Within DFT-r2SCAN, Ir2Cu3Al5 in C2/m is found to have an a of 11.90 angstrom, a lattice constant b of 4.106 angstrom and a cell parameter along the c axis of 7.019 angstrom.

CaCl2-type CaBr2 in Pnnm was studied in r²SCAN+D3, where its a equals 6.504 angstrom, its lattice constant b equals 6.900 angstrom and its cell parameter along the c axis equals 4.304 angstrom. As measured, it has a = 6.584, b = 6.871, c = 4.342 Å (diffraction, on the paper's own axes).

C4H7BrINS2 in Cc (at 12 GPa) was studied in r²SCAN+D3(BJ), where its a equals 13.48 angstrom, its lattice constant b equals 5.494 angstrom, its cell parameter along the c axis equals 10.70 angstrom, its crystallographic density Dx equals 3.499 g/cm³, its average nearest-neighbor distance equals 1.357 angstrom and its minimum distance from H to its nearest neighbors equals 1.074 angstrom. Experiment gives C4H7BrINS2 (Cc) a = 15.687, b = 5.807, c = 12.675 Å (293 K, X-ray diffraction, on the paper's own axes).

S2 Se5 Te1 Zr4 in P3m1 was studied in r²SCAN+D3(BJ), where its a equals 3.776 angstrom, its cell parameter along the c axis equals 24.71 angstrom, its crystallographic density Dx equals 5.180 g/cm³, its average nearest-neighbor distance equals 2.664 angstrom, its minimum distance from Se to its nearest neighbors equals 2.658 angstrom and its maximum distance from Se to its first-shell neighbors equals 2.704 angstrom.

A Ni-for-Cu substitution in Al4 Co3 Cu1 in P2/m (1 in 4) was studied in DFT-r2SCAN, where its a equals 4.052 angstrom, its lattice constant b equals 2.799 angstrom, its cell parameter along the c axis equals 8.419 angstrom, its mean distance between the dopant and its 12 nearest neighbours equals 2.585 angstrom and its ΔV_atom/V_atom equals -0.387 %.

Ac2S2Te in P-3m1 was studied in DFT-HSE06, where its a equals 4.889 angstrom, its cell parameter along the c axis equals 8.026 angstrom, its crystallographic density Dx equals 6.453 g/cm³, its average nearest-neighbor distance equals 3.051 angstrom and its S–neighbour distance averaged over the 4 closest atoms equals 2.942 angstrom.

Within DFT-r2SCAN, ordered Sr0.25Ca0.75S in P4/mmm (-1.5% uniaxial strain along [110]) is found to have an a of 4.074 angstrom, a cell parameter along the c axis of 11.59 angstrom, a crystallographic density Dx of 2.901 g/cm³, an average nearest-neighbor distance of 2.839 angstrom, a minimum distance from Ca to its nearest neighbors of 2.822 angstrom and a maximum distance from Ca to its first-shell neighbors of 2.950 angstrom.

As3 Sc4 Se1 in Cmmm was studied in DFT-r2SCAN, where its a equals 7.744 angstrom, its lattice constant b equals 10.93 angstrom and its cell parameter along the c axis equals 3.866 angstrom.

Within DFT-HSE06, O3 S1 Zn4 in I-42m (-1.6% uniaxial strain along [110]) is found to have an a of 4.774 angstrom, a cell parameter along the c axis of 9.558 angstrom, a crystallographic density Dx of 5.208 g/cm³, an average nearest-neighbor distance of 2.033 angstrom, a minimum distance from O to its nearest neighbors of 1.992 angstrom and a maximum distance from O to its first-shell neighbors of 2.019 angstrom.

Cs4RhO4 in I4/m was studied in DFT-HSE06 (remark: not the ground state), where its a equals 8.780 angstrom and its cell parameter along the c axis equals 5.908 angstrom.

Al1 Na1 Se2 in C2/c (+0.8% biaxial strain in the (001) plane) was studied in DFT-HSE06, where its a equals 8.833 angstrom, its lattice constant b equals 9.429 angstrom, its cell parameter along the c axis equals 6.222 angstrom, its crystallographic density Dx equals 3.326 g/cm³, its average nearest-neighbor distance equals 2.534 angstrom and its minimum distance from Al to its nearest neighbors equals 2.399 angstrom.

A C-for-N substitution (3-fold site) in H8 K1 N3 in C2221 (1 in 18) was studied in DFT-r2SCAN, where its a equals 6.840 angstrom, its lattice constant b equals 9.923 angstrom, its cell parameter along the c axis equals 6.636 angstrom, its mean distance between the dopant and its 3 nearest neighbours equals 1.084 angstrom and its ΔV_atom/V_atom equals 1.402 %.

Co4NiPt4Cu in Cm (at 4.5 GPa) was studied in DFT-PBEsol, where its a equals 15.76 angstrom, its lattice constant b equals 2.638 angstrom, its cell parameter along the c axis equals 6.161 angstrom, its crystallographic density Dx equals 15.24 g/cm³, its average nearest-neighbor distance equals 2.472 angstrom and its minimum distance from Ni to its nearest neighbors equals 2.513 angstrom.

A Se-for-P substitution in Al1 Ga2 In1 P4 in I-4 (1 in 16) was studied in DFT-r2SCAN, where its a equals 5.606 angstrom, its cell parameter along the c axis equals 11.10 angstrom, its mean distance between the dopant and its 4 nearest neighbours equals 2.582 angstrom and its ΔV_atom/V_atom equals 1.013 %.

A Ru-for-Ir substitution in Ir1 Rb1 Te2 in R-3m (1 in 7) was studied in DFT-r2SCAN, where its a equals 4.141 angstrom, its cell parameter along the c axis equals 23.88 angstrom, its mean distance between the dopant and its 6 nearest neighbours equals 2.722 angstrom and its ΔV_atom/V_atom equals 0.089 %.

Within HSEsol, Cs in Fm-3m is found to have an a of 7.716 angstrom.